Computed values

Q: What does HSE06 + SOC give for InxAl1−xN (x = 0.25)/In0.25Al0.625Ga0.125N grown on GaN(0001)?
A: The CBO (In0.25Al0.625Ga0.125N − In0.25Al0.75N) is -0.127 eV, the calculated band gap Eg of In0.25Al0.75N is 3.569 eV and the calculated band gap Eg of In0.25Al0.625Ga0.125N is 3.343 eV.

Q: What does r2SCAN+rVV10 give for C12H8O4Pb (C2/c, #15)?
A: The stiffness coefficient c46 is 4.7 GPa.

Task: estimate the r2SCAN result for Y3SnN (Pm-3m, #221).
Answer: CIELAB lightness 62, CIE a* 16, color parameter b* -12 and C*ab 20

In the lab, CClN (Pmmn) at ambient pressure shows a volume of 21.63 Å³/atom (diffraction).
Q: What does HSE06+D3 give for CClN (Pmmn, #59) (under 3 GPa pressure)?
A: The volume is 17.0 Å³/atom.

Task: estimate the r2SCAN result for YbPtSb (F-43m, #216).
Answer: Pt–Sb nearest-neighbor distance 2.84 angstrom and Yb–Pt nearest-neighbor distance 2.84 angstrom

Q: What does r2SCAN+rVV10 shifted to the HSE06 gap give for C16H26Cl2N4O4Pt (P-1, #2)?
A: The n(0) is 1.84, the high-frequency dielectric constant is 3.38, the index of refraction at 589 nm is 1.91, the birefringence in the long-wavelength limit is 0.238, the birefringence value (Δn) at λ = 589 nm is 0.333 and the Abbe number Vd is 12.

Task: estimate the r2SCAN result for Ta2RuAu (Pmma, #51).
Answer: magnetic moment per atom 0.00 μB per atom

Task: estimate the r2SCAN result for AgMg2InO4 (I-42m).
Answer: lowest q = 0 optical phonon frequency ν_opt (minus sign if imaginary) 72.97 cm^-1

Q: What does r2SCAN+rVV10 give for amorphous Ga24Sb18Se33Te25 (remark: a learned potential made the glass)?
A: The constant-volume specific heat (harmonic approximation, 500 K) is 0.254 J g⁻¹ K⁻¹ and the constant-volume specific heat (harmonic approximation, 600 K) is 0.256 J g⁻¹ K⁻¹.

Task: estimate the r2SCAN result for HoHg3 (P6_3/mmc, #194) (remark: 4f levels left out).
Answer: calculated bandgap energy 0.00 eV

Task: estimate the r2SCAN+U+rVV10 result for K2VI4Br2 (C2/m).
Answer: abs(m_spin) on V (SOC) 1.19 Bohr magnetons and total spin magnetic moment with spin-orbit coupling 1.03 μB per formula unit

Q: What does HSE06 give for C23H15NO (P-1, #2)?
A: The calculated smallest direct gap is 2.03 eV and the calculated band gap with SOC is 1.94 eV.

Task: estimate the r2SCAN result for LaScO2Te (Cmcm, #63).
Answer: Vzz(La) 6.84 ×10²¹ V/m², La quadrupolar asymmetry parameter ηQ 0.29, magnitude of CQ(La) 34.1 MHz, maximum lanthanum nuclear quadrupole resonance (NQR) frequency 7.24 MHz, Vzz(Sc) 7.26 ×10²¹ V/m² and Sc quadrupolar asymmetry parameter ηQ 0.15

Q: What does r2SCAN give for Sc4SiSe2S (P2/m, #10)?
A: The wavelength of the reflectance dip is 700 nm and the reflectance at the local minimum of the reflection spectrum is 33 %.

Task: estimate the r2SCAN result for InAlSb2 (P3m1, #156).
Answer: lowest q = 0 optical phonon frequency ν_opt (minus sign if imaginary) 40.19 cm^-1, mean phonon thermal conductivity κph at a temperature of 300 K 16.73 W/(m K), lattice thermal conductivity perpendicular to the c axis at 300 K 18.39 W/(m K), κph ∥ c at 300 K 13.41 W/(m K) and Tr(κL)/3 at 300 K with zero isotopic mass variance 16.93 W/(m K)

Q: What does r2SCAN give for HgGa2O4 (Fd-3m, #227)?
A: The magnetic moment per atom is 0.00 μB per atom.